DFT results

crystal & symmetry & functional & result & experiment \\
\hline
NiCu & R$\bar{3}$m, no. 166 & DFT (r2SCAN) & energy above hull 30 meV/atom; cohesive energy 4.24 eV/atom; states at Fermi level 1.00 per eV per atom; unenhanced Sommerfeld coefficient 4.72 mJ/(mol K²); density 9.28 g/cm³ & - \\
Zr$_3$Co$_5$B$_2$ & P4/mbm, no. 127 & DFT (r2SCAN) & energy above hull 64 meV/atom; cohesive energy 5.72 eV/atom; states at Fermi level 0.45 per eV per atom; unenhanced Sommerfeld coefficient 10.7 mJ/(mol K²); density 7.85 g/cm³ & - \\
rhombohedral Al9Ni3Er & R32, rhombohedral & DFT (r2SCAN) & energy above hull 0.0 meV/atom; states at Fermi level 0.17 per eV per atom; unenhanced Sommerfeld coefficient 5.3 mJ/(mol K²); density 4.75 g/cm³ & - \\
SrCa7Mn8O21 & P1 & r²SCAN+U & energy above hull 95 meV/atom; states at Fermi level 0.10 per eV per atom; unenhanced Sommerfeld coefficient 8.5 mJ/(mol K²); density 4.34 g/cm³ & - \\
Ba$_5$Ag & C2/m, no. 12 & DFT (r2SCAN) & energy above hull 16 meV/atom; cohesive energy 2.25 eV/atom; states at Fermi level 0.85 per eV per atom; unenhanced Sommerfeld coefficient 12.06 mJ/(mol K²); density 3.97 g/cm³ & - \\
LaNiRhSbP & P4/nmm, no. 129 & DFT (r2SCAN) & energy above hull 23 meV/atom; cohesive energy 5.02 eV/atom; states at Fermi level 0.40 per eV per atom; unenhanced Sommerfeld coefficient 4.65 mJ/(mol K²); density 8.00 g/cm³; formation energy with spin-orbit coupling -1.023 eV/atom & - \\
CuTa$_2$S$_4$ & P3m1, no. 156 & r²SCAN+rVV10 & energy above hull 30 meV/atom; cohesive energy 5.80 eV/atom; states at Fermi level 0.31 per eV per atom; unenhanced Sommerfeld coefficient 5.18 mJ/(mol K²); density 7.47 g/cm³; formation energy with spin-orbit coupling -1.063 eV/atom & - \\
LuNi2B2C & I4/mmm & DFT (r2SCAN) & energy above hull 0.0 meV/atom; cohesive energy 6.16 eV/atom; states at Fermi level 0.54 per eV per atom; unenhanced Sommerfeld coefficient 7.68 mJ/(mol K²); density 8.67 g/cm³ & Sommerfeld coefficient = 20.58 mJ/(mol K²) (at low temperatures, by heat capacity in 9 T, on a polycrystal) \\